{"compound": "NiMnF4", "space_group": "P2, no. 3", "method": "r2SCAN+U", "largest atomic moment [μB]": 4.24, "magnetisation [T]": 0.81, "lead of parallel spins over the best other order [meV per magnetic atom]": -20}
{"compound": "KMn2F6", "space_group": "Fm-3m, no. 225", "method": "DFT-PBE", "largest atomic moment [μB]": 3.77, "magnetisation [T]": 0.79, "size of the spin polarisation at Fermi level [%]": 100, "lead of parallel spins over the best other order [meV per magnetic atom]": 33}
{"compound": "Li4MnZr2Cl12", "space_group": "Cmmm, no. 65", "method": "r2SCAN+rVV10", "remark": "the magnetic order is undecided", "largest atomic moment [μB]": 4.42, "magnetisation [T]": 0.14, "lead of parallel spins over the best other order [meV per magnetic atom]": 0.0}
{"compound": "CsPdO2", "space_group": "Cmcm, no. 63", "method": "DFT (r2SCAN)", "largest atomic moment [μB]": 0.38, "magnetisation [T]": 0.12, "size of the spin polarisation at Fermi level [%]": 100, "lead of parallel spins over the best other order [meV per magnetic atom]": 0.0}
{"compound": "Na3Ca2Ti3O8", "space_group": "R-3m, no. 166", "method": "DFT (r2SCAN)", "largest atomic moment [μB]": 0.68, "magnetisation [T]": 0.00, "lead of parallel spins over the best other order [meV per magnetic atom]": -3}
{"compound": "FeO(OH)", "space_group": "Pca21, no. 29", "method": "r2SCAN+U", "largest atomic moment [μB]": 3.91, "magnetisation [T]": 0.00, "lead of parallel spins over the best other order [meV per magnetic atom]": -199, "experiment": "FeO(OH) (Pnma): ordered moment 3.8 μB (powder, for Fe, quoted from Bocquet and Kennedy); FeO(OH) (goethite, Pnma): saturation magnetisation 0.0025 T (weak moment from uncompensated spins at vacancies)"}
{"compound": "CuFeGaO4", "space_group": "C2/c, no. 15", "method": "DFT (r2SCAN)", "largest atomic moment [μB]": 3.88, "magnetisation [T]": 0.00, "lead of parallel spins over the best other order [meV per magnetic atom]": -2.7}
{"compound": "Ac2MnPdO6", "space_group": "Fm-3m, no. 225", "method": "r2SCAN+U", "largest atomic moment [μB]": 3.62, "magnetisation [T]": 0.00, "lead of parallel spins over the best other order [meV per magnetic atom]": -95.2}